Hf2Pt9Ti in P-3m1, -1.5% (0001) biaxial strain by r2SCAN+rVV10 → volume 15.3 Å³ per atom
C15b Cu4MgSn, +2% (001) biaxial strain by HSEsol → volume 14.5 Å³ per atom
AlLaMnO4 in P3 by r2SCAN+U → volume 11.8 Å³ per atom
FeKO2 in Pna21 by r2SCAN+U → volume 16.1 Å³ per atom [lab value: FeKO2 (Pbca): volume 15.55 Å³/atom (diffraction)]
NaCa2TcO5 in Immm by r2SCAN meta-GGA → volume 13.3 Å³ per atom
KNaO in P4/nmm by MACE-MPA-0 (machine-learned potential) → volume 17.2 Å³ per atom
EuPt2 in Fd-3m by r2SCAN meta-GGA → volume 19.4 Å³ per atom [lab value: volume 18.59 Å³/atom (diffraction)]
HfN2Zn in P3m1, pressurized to 20 GPa by DFT (PBEsol) → volume 11.0 Å³ per atom